## Ge2B2O7 (space group No. 12)
HSE06 results
computed band-gap energy: 4.80 eV

## SrPtTeO6 (space group No. 149)
HSE06 results
computed band-gap energy: 4.07 eV

## RbScSiO4 (space group No. 11)
HSE06 results
computed band-gap energy: 6.16 eV

## wolframite-type magnesium molybdate(010), 5.7 Å thick
HSE06 results
computed band-gap energy: 4.77 eV
lab value: MgMoO4 (C2/m): optical gap 4.97 eV (the energy at which the edge's Urbach tails converge, from 100 to 500 K, by optical absorption, on a single crystal)

## SrSn3S4 (space group No. 6), start: r²SCAN
GW (G₀W₀@r2SCAN) results
computed band-gap energy: 1.43 eV

## TlCuOsO5 (space group C2/c)
HSE06 results
computed band-gap energy: 0.00 eV

## TiRuAs (space group P-62m)
r²SCAN results
computed band-gap energy: 0.00 eV

## FeIr2Pd (space group No. 166)
HSE06 results
computed band-gap energy: 0.00 eV

## CsZnP (space group No. 187)
WC results
computed band-gap energy: 0.65 eV

## ordered RbLiCdSe0.5S1.5 (space group No. 5)
PBEsol results
computed band-gap energy: 1.83 eV

## SrTe2 (space group No. 205)
r²SCAN results
computed band-gap energy: 1.98 eV

## As2TeSe2 (space group No. 166)
HSE06 results
computed band-gap energy: 0.46 eV
lab value: As2TeSe2 (amorphous): optical gap 1.0 eV (298 K, photon energy where absorption coefficient is about 8 cm-1, optical transmission)

## Hg2GeS4 (space group No. 82)
HSE06 results
computed band-gap energy: 2.01 eV

## ordered Zn0.5Cd0.5S0.5Se0.5 (space group No. 8)
HSE06 results
computed band-gap energy: 2.14 eV
lab value: Zn0.5Cd0.5S0.5Se0.5 (wurtzite, P63mc): band gap 2.43 eV (film, 300 K, optical transmission)

## Ta2SnC (space group No. 194)
r²SCAN results
computed band-gap energy: 0.00 eV

## Ag2As2O7 (space group No. 12)
r²SCAN results
computed band-gap energy: 0.58 eV

## Ca2ZnO3 (space group No. 164)
r²SCAN results
computed band-gap energy: 3.76 eV

## ZnNpF6 (space group Fm-3m)
r2SCAN+U results
computed band-gap energy: 2.83 eV

## Rb2ZrTe3 (space group No. 14)
HSE06 results
computed band-gap energy: 0.77 eV

## Sc4SbS4 (space group No. 12)
PBEsol results
computed band-gap energy: 0.00 eV

## Zr3TiSe (space group Pm-3m)
HSE06 results
computed band-gap energy: 0.00 eV

## C8H11BF4N6O2 (space group No. 2)
HSE06 results
computed band-gap energy: 4.07 eV

## SiH3Br (space group Cmc21), at 3 GPa
evGW@r2SCAN results
computed band-gap energy: 7.65 eV

## LiSr2SiO4F (space group No. 11)
r²SCAN results
computed band-gap energy: 5.79 eV